Computed values

HSE gives monoclinic Au2Ag7PdSn2 in #8 a volume of 18.2 Å³ per atom. r²SCAN predicts that orthorhombic V4P3 in #63 has a volume of 13.2 Å³ per atom. GGA-PBEsol gives trigonal Ir3Si2 in #164 a volume of 14.1 Å³ per atom. rev-vdW-DF2 gives ZrSnTe4 in Cmc21 a volume of 31.6 Å³ per atom. r²SCAN predicts that cubic ScIn in #221 has a volume of 22.3 Å³ per atom. r²SCAN gives orthorhombic Zn2InPN4 in #31 a volume of 11.5 Å³ per atom. r2SCAN+rVV10 gives tetragonal CsZnPbSb in #139 a volume of 35.6 Å³ per atom. r²SCAN gives tetragonal NpAsTe in #129 a volume of 25.8 Å³ per atom. r²SCAN predicts that YFe2Co2Cu in Amm2 has a volume of 14.4 Å³ per atom. GGA-PBEsol predicts that rhombohedral ordered Cd0.5Zn0.5S0.75Te0.25 in #160 has a volume of 23.9 Å³ per atom. r²SCAN predicts that baddeleyite-type NbON in #14 has a volume of 10.7 Å³ per atom. In experiments on it, the volume is 10.65 Å³/atom (diffraction). r2SCAN+rVV10 gives tetragonal La4CSb2 in #139 a volume of 30.6 Å³ per atom.